Simulation summary

quartz-type BPO4 (P3_121) by HSE06 hybrid DFT → calculated band gap 9.3 eV
α-Ti by WC → lowest zone-centre optic mode frequency (negative when imaginary) 119.5 1/cm
rhombohedral Ni3Se2 (R32) by revTPSS → density of states within about 0.2 eV of the Fermi energy 0.409 states/eV per atom
NiPd2F6 (P42/mnm) by r2SCAN meta-GGA → ρ_calc 5.47 g/cm³, decomposition energy ΔEd (compound minus competing phases) 13 meV per atom, cohesive energy 3.69 eV/atom
Ca3PbN (Pm-3m) by r2SCAN meta-GGA → total magnetic moment per atom 0.1 Bohr magnetons per atom
Mg2TiSiO6 (R3) by DFT-LDA → average high-frequency dielectric constant 4.076, static refractive index n(0) averaged over directions 2.019, optical birefringence (extraordinary minus ordinary) -0.184
NiVO3 (P-1), u: 7.0, double counting: following, kelvin: 600 by PBEsol+DMFT at 600 K with U = 7 eV, paramagnetic → largest long-lived local moment along one axis in paramagnetic DMFT 1.8 Bohr magnetons, maximum instantaneous local moment along a single axis (DMFT) 1.88 Bohr magnetons
InBNP (P-6m2) by DFT-LDA (remark: doubtful: it includes the strain energy of another functional's geometry) → formation energy per atom 2.1 eV/atom
Zr3CTe (Cmcm) by r2SCAN meta-GGA → ρ_calc 7.28 g/cm³, decomposition energy ΔEd (compound minus competing phases) -20 meV per atom, cohesive energy 6.29 eV/atom, DOS at the Fermi level 0.29 per eV per atom
Mg2In2Pb (I4/mmm) by r2SCAN meta-GGA → formation energy per atom -0.1 eV/atom
Lu3Ni2Ir4B3 (C222) by r2SCAN meta-GGA → total magnetic moment per atom 0.0 Bohr magnetons per atom
Cs2AgBiBr6 (Fm-3m) by r2SCAN meta-GGA → optical dielectric constant calculated with r2SCAN 4.60
Rb2Hg3Sn2F12 (C2/m) by r2SCAN+rVV10 → formation energy per atom -2.5 eV/atom
NbRuAl2 (I-4m2) by PET-OMat-S (machine-learned potential) (remark: without LO-TO splitting) → ω_max(Γ) 348 1/cm
CrSI (P4_2/mmc) by HSE06 hybrid DFT → calculated band gap 0.9 eV
ScF3 (Pnma) by r2SCAN meta-GGA → bulk modulus 94 GPa; vs experimental value: ScF3 (Pm-3m): bulk modulus = 61 GPa (290 K, neutron powder diffraction)
NiCoTe2 (P-3m1), double counting: fixed, kelvin: 600 by PBEsol+DMFT at 600 K with a fixed double counting → DMFT magnetic-ion character of the band-edge states (lesser of the two edge values, 0 if there is no gap or a broad band defines it) 0.0 %
ScZrI4 (Cm) by r2SCAN+rVV10 → formation energy per atom -1.2 eV/atom
NaCo2CrS4 (R-3m) by r2SCAN meta-GGA → calculated minimum vertical gap between the valence and conduction bands 1.11 eV
Pb5Ge11 (P3m1), +1% biaxial strain in the (0001) plane by r2SCAN meta-GGA → mean atomic volume 29 Å³/atom
β-CuI (0001) (P-3m1) by r2SCAN+rVV10 → surface semi-local DFT ionization potential (IP) 4.81 eV, surface electron affinity (semilocal DFT) 2.70 eV; vs experimental value: CuI (F-43m): surface ionisation energy = 6 eV (photoemission threshold), surface electron affinity = 3 eV
sample of BP grown at 975 °C (anion share 0.5) with 10^19 Be and 10^18.5 N dopant atoms per cubic centimeter by r2SCAN (remark: in holes, at the solubility limit) → log10 of the maximum achievable doping in cm⁻³ 14.81
ilmenite-type ZnTiO3 (R-3) by r2SCAN meta-GGA → εs 24; vs experimental value: static permittivity = 19 (ceramic, at 10 GHz)
CdTe by r2SCAN meta-GGA → mean atomic volume 35 Å³/atom; vs experimental value: volume = 34.01 Å³/atom (diffraction)
Ba2Al4GeSi3 (P4mm) by r2SCAN meta-GGA → mean atomic volume 23 Å³/atom
LiCu3O2 (R-3m), temperature: 300, bands: hse06, carriers: holes, doping: 19 by phonons at Γ and the response to a field (r2SCAN) → zero-frequency dielectric constant ε(0) given to AMSET 14.6, polar phonon effective energy ħω_eff 30 meV
MgZnO2 (I-42d) by DFT (PBEsol) → formation energy per atom -2.1 eV/atom
BaZnGe3 (I-4m2) by DFT (PBEsol) → formation energy per atom -0.3 eV/atom
RbV2Se2F (P4/mmm) by r2SCAN meta-GGA → largest atomic magnetic moment 2.06 Bohr magnetons, μ_0M_s 0.00 T, FM stabilisation energy against the most favourable competing order -339 meV per magnetic atom
SnO (Pmn21), sheet, 1 layer by rev-vdW-DF2 → cleaving energy 0.3 J/m²
K3Br2Cl (I4/mmm) by r2SCAN meta-GGA → total magnetic moment per atom 0.0 Bohr magnetons per atom
CuNbI2Cl6 (Cm) by r2SCAN+rVV10 → ρ_calc 3.70 g/cm³, decomposition energy ΔEd (compound minus competing phases) 68 meV per atom, cohesive energy 3.19 eV/atom